When CaPF₇ [P1̄, no. 2] is calculated with DFT-r2SCAN, the mh* (∥ a) is 8.6 m₀.
When Bi4As2SeS3 [Cm] is calculated with DFT-r2SCAN, the ΔHf is -0.28 eV atom⁻¹.
We ran r²SCAN+rVV10 on ZnY₆Te₅ [C2/m, no. 12] and found that its worst-axis resistivity scaling figure of merit ρ0 × λ is 30.7 ×10⁻¹⁶ Ω m².
We ran r²SCAN+U on the (011) surface of Sr(VO)2(AsO4)2 [P212121] (ending in O3As (out of O5As) over O, As (out of OAs2) and O and, on the other side, ending in OAs (out of OAs2) over 2 O (out of O5As) and OAs) and found that its mean surface excess energy per unit area is 0.83 J/m², its energy separation of unfilled surface states below the conduction-band bottom is 0.36 eV and its isotropic part of the mean tensile surface stress is 0.3 N/m.
When CdHg2TeSSe [P21] is calculated with PET-MAD-S 1.6 (machine-learned potential), the lowest Γ-point phonon frequency excluding acoustic modes (imaginary reported as negative) is 19.24 cm-1.
We ran r²SCAN+rVV10 on Bi₅InCd₂ [Cm, no. 8] and found that its average volume per atom is 29.6 Å³/atom.
When Sc3InN2 [P63/mmc] is calculated with DFT-HSE06, the single-crystal elastic constant C33 is 268.2 GPa, the single-crystal elastic constant C44 is 87.67 GPa and the Poisson's ratio (Hill) is 0.199.
When a (110)-oriented FeMnBiSr₃Sb₂O₁₂ surface [Cc, no. 9] is calculated with DFT-r2SCAN (remark: may be polar), the surface energy per unit area is 0.82 J/m².
We ran r²SCAN+rVV10 on BeC₂ [P4₂/mnm, no. 136] and found that its calculated density is 1.905 g/cm3, its nearest-neighbor distance averaged over all atoms is 1.414 Å, its lattice parameter along the a axis is 3.349 Å and its Be-site bond length averaged over the 2 nearest neighbours is 1.743 Å.
We ran DFT-r2SCAN on Zn₂CdMg₂Te₅ [I4̄m2, no. 119] (remark: signs depend on the cell's orientation) and found that its SHG coefficient d31 is -31.7 pm/V.
When BiTaNa₂S₆ [R3̄, no. 148] is calculated with MACE-MPA-0 (machine-learned potential), the ΔHf is -0.55 eV atom⁻¹.
We ran DFT-HSE06 on TaBa₃Li₂O₆ [P3̄m1, no. 164] and found that its theoretical bandgap energy is 0.00 eV.
We ran DFT-r2SCAN on a (011̄2)-oriented Sr₃GeN₃ surface [R3̄, no. 148] (top layer Sr, then N) and found that its direction-averaged surface stress (tensile positive) is -0.2 N/m.
When RuTl₃Br₆ [P2₁/c, no. 14] is calculated with r²SCAN+rVV10, the total magnetic moment per atom is 0.10 μ_B/atom.
We ran OFR2 on r-BN (uniaxial [112̄0] strain of +2%) and found that its theoretical bandgap energy is 4.05 eV. When unstrained BN (3-layer polytype, R3m) is measured, the optical gap is 5.95 eV (8 K, micro-photoluminescence).
When N-site C in WMg₃N₄ [Pmn2₁, no. 31] (4b site (0.23, 0.68, 0.6), under growth conditions most favorable to the defect) is calculated with r²SCAN with HSE06 band edges, the formation energy in the +1 charge state with the Fermi level at the valence band maximum is 1.47 eV, the formation energy in the 0 charge state with the Fermi level at the valence band maximum is 2.38 eV and the formation energy in the -1 charge state with the Fermi level at the valence band maximum is 4.20 eV.
When C8H7SbS2 [P21] is calculated with r²SCAN+rVV10, the hole effective mass (harmonic mean over directions) is 2.272 m₀.
We ran DFT-r2SCAN on ZrNaRb₂OF₅ [I4mm, no. 107] and found that its Rb 4p electron count per atom (filled states) is 6.0, its centre of gravity of the occupied Rb 4p states with respect to the top of the valence band is -8.52 eV, its Zr 4d electron count per atom (filled states) is 1.7, its centre of gravity of the occupied Zr 4d states with respect to the top of the valence band is -2.79 eV, its O 2p electron count per atom (filled states) is 4.9 and its centre of gravity of the occupied O 2p states with respect to the top of the valence band is -0.20 eV.
We ran DFT-r2SCAN on Pd₃Sb [Pmmn, no. 59] and found that its interband part of Im ε(ω) at a photon energy of 0.5 eV is 72, its interband part of Im ε(ω) at a photon energy of 0.75 eV is 42, its interband part of Im ε(ω) at a photon energy of 1 eV is 26, its interband part of Im ε(ω) at a photon energy of 1.25 eV is 20, its interband part of Im ε(ω) at a photon energy of 1.5 eV is 16 and its interband part of Im ε(ω) at a photon energy of 2 eV is 15.
When AgK₂H₃ [Cmce, no. 64] is calculated with DFT-HSE06, the theoretical smallest direct gap is 3.94 eV and the theoretical band gap with SOC is 3.77 eV.
When RuCoYB₂ [I4̄m2, no. 119] is calculated with DFT-r2SCAN (remark: metallic, and in good metals electrons carry most of the heat), the bulk modulus divided by modulus of rigidity is 1.56, the speed of longitudinal sound waves is 6.03 km s⁻¹, the sound velocity vT (shear mode) is 3.54 km s⁻¹, the average sound velocity is 3.93 km s⁻¹, the TD is 496 K and the lower limit of lattice thermal conductivity is 1.3 W/m-K.
We ran derived from AMSET without the carriers' screening of phonons (r²SCAN's bands fitted to HSE06's, with spin-orbit coupling), and from the phonons' Boltzmann equation (r²SCAN) on ZnMgTeSe [R3m, no. 160] and found that its ZT_max (n-type, T = 900 K, κph scaled from 300 K) is 0.113.
When CdAg₂GeTe₂S₂ [C2, no. 5] is calculated with DFT-HSE06, the total magnetic moment per atom is 0.00 μ_B/atom.
We ran DFT-r2SCAN on SnPuCsF₆ [P1, no. 1] and found that its electron effective mass mn* (density of states) is 14 m₀, its conduction band effective density of states Nc at 300 K is 1.4e+21 cm⁻³, its energy separation to the next conduction band of the same spin is 0.17 eV, its exchange splitting between the conduction band minima of the two spin channels is 1.22 eV, its hole density-of-states effective mass is 24 m₀ and its VB effective density of states at 300 K is 2.9e+21 cm⁻³.
When FeMgY₄ [C2/m, no. 12] is calculated with DFT-r2SCAN, the largest spin magnetic moment in an atom-centered sphere is 2.32 Bohr magnetons.
When Si-site Cd in β-Si₃N₄ is calculated with DD-RSH-CAM (remark: further charges may be stable), the (+/0) donor level above the valence band is 0.44 eV, the (+/0) donor level below the conduction band is 6.48 eV, the (0/-) acceptor level above the valence band is 1.51 eV, the (0/-) acceptor level below the conduction band is 5.41 eV, the (-/2-) double acceptor level above the valence band is 2.28 eV and the (-/2-) double acceptor level below the conduction band is 4.63 eV.
When Hf vacancy in BaHfN2 [P4/nmm] is calculated with r²SCAN with HSE06 band edges, the (0/3-) transition level above the valence band is 1.08 eV and the (0/3-) transition level below the conduction band is 1.21 eV.
We ran DFT-HSE06 on the Ti interstitial in sphalerite ZnSe (remark: further charges may be stable) and found that its PL FWHM (300 K, hole capture, initial charge +1) is 0.29 eV.
We ran DFT-r2SCAN on a (001)-oriented AlU surface [Cmcm, no. 63] and found that its electron work function is 3.65 eV.
We ran DFT-HSE06 on Ba₃B₂Te₆ [R3̄c, no. 167] and found that its theoretical bandgap energy is 2.39 eV.
When face-centered cubic Gd is calculated with DFT-r2SCAN, the real dielectric function ε1(633 nm) is 1.2 and the Im(ε) at 633 nm is 14.
We ran DFT-HSE06 on In₄ZnHgRh₂ [P4₂/m, no. 84] and found that its ΔHf is -0.45 eV atom⁻¹.